Simulation summary

NiNb2O6 in Pbcn; a learned potential, harmonic, on a structure that the potential relaxed and DFT didn't; lowest optical phonon at Γ (negative if imaginary) by a learned potential 79 cm⁻¹; highest phonon at Γ without the LO shift by a learned potential 890 cm⁻¹; lowest phonon among the waves that double the cell (negative if imaginary) by a learned potential 45 cm⁻¹; most imaginary phonon (negative, or 0 if there is none) by a learned potential 0 cm⁻¹; top of the phonon spectrum by a learned potential 896 cm⁻¹; mean phonon frequency by a learned potential 388 cm⁻¹ [experimental value: highest zone-centre phonon = 882 cm⁻¹ (columbite, orthorhombic, powder, 300 K, micro-Raman)]
BiTiF7 in P21; a learned potential, harmonic, on a structure that the potential relaxed and DFT didn't; lowest optical phonon at Γ (negative if imaginary) by a learned potential 55 cm⁻¹; highest phonon at Γ without the LO shift by a learned potential 671 cm⁻¹; lowest phonon among the waves that double the cell (negative if imaginary) by a learned potential 30 cm⁻¹; most imaginary phonon (negative, or 0 if there is none) by a learned potential 0 cm⁻¹; top of the phonon spectrum by a learned potential 734 cm⁻¹; mean phonon frequency by a learned potential 271 cm⁻¹